DFT results

* Ca3Ru2O7 in Cmc21, neutral O vacancy: r2SCAN net moment change per monovacancy (ΔM_vac) 0.00 Bohr magnetons
* BaSiO3 in Pm-3m, No. 221, lattice fixed to that of SrSiO3: MACE-MPA-0 (machine-learned potential) lowest zone-centre optic mode frequency (negative when imaginary) 291.4 cm^-1
* LiCoPtS4 in Imma, No. 74: r2SCAN mean Bader effective charge QB of Li 0.88 e, mean Bader effective charge QB of Co 0.84 e, mean Bader effective charge QB of Pt 0.54 e, mean Bader effective charge QB of S -0.56 e
* ErPtBi in F-43m, No. 216, biaxially strained by +2% in the (001) plane: optB86b-vdW+U net magnetization 1.0 μB/atom
* CdTe(110) [F-43m] on top of InSb(110) [F-43m]: r2SCAN+rVV10 interface separation energy 0.893 J/m^2, minimum atom–atom distance between film and substrate 2.78 Å, interface dipole potential 0.111 eV
* EuCr(PO4)2 in C2/c, No. 15: r2SCAN+U partial DOS of Eu 5d states at EF per eV and Eu atom 0.025, partial DOS of Eu 4f states at EF per eV and Eu atom 3.72, partial DOS of Cr 3d states at EF per eV and Cr atom 0.52, partial DOS of P 3p states at EF per eV and P atom 0.006, partial DOS of O 2p states at EF per eV and O atom 0.11
* PbBPO5 in P3121, (10-10) surface, ending in O over O and PbP: r2SCAN O surface-atom displacement along the outward normal, referenced to the slab center 0.09 Å
* HfAgSn in P63mc, No. 186: BLYP near-Fermi-level density of states (DOS, window half-width ≈ 0.2 eV) 0.346 states/eV per atom
* Mg5Pt4Ge in P4/mmm, No. 123: r2SCAN principal EFG component Vzz at the Ge site 1.00 ×10²¹ V/m², electric field gradient asymmetry η at the germanium nucleus 0.00, absolute value of the nuclear quadrupole coupling constant of germanium 4.72 MHz, highest-frequency Ge NQR line 0.786 MHz
* Pd2Au in C2/c, No. 15: r2SCAN (remark: the magnetic order is undecided) largest local moment 0.16 Bohr magnetons, magnetization 0.08 T, magnitude of the spin polarisation P at the Fermi energy 55 %, magnetic energy difference ΔE = E_other − EFM (lowest-energy other order) 2 meV per magnetic atom
* ordered Mg3Si0.5Ge1.5 in Imma, No. 74: TASK near-Fermi-level density of states (DOS, window half-width ≈ 0.4 eV) 0.241 states/eV per atom
* C12H9AuCl3N3 in P-1, No. 2: r2SCAN+rVV10 effective mass of electrons 1.30 m_0
* IrIn3(0 1 0) surface in Pnma, No. 62, top layer In, then IrIn: r2SCAN work function φ 4.0 eV
* C8H6O5Zn in C2/c: r2SCAN+rVV10 and r2SCAN αh 4.79, hole polaron binding energy 206 meV, effective LO phonon energy ħω_LO 39 meV
* LiAuSn in P63/mmc, No. 194: LDA volume 18 A^3/atom; vs observed: volume 19.01 Å³/atom (diffraction)
* A15 Ta3Au in Pm-3n: r2SCAN magnetization 0.071 T, spin polarization at the Fermi level 2 %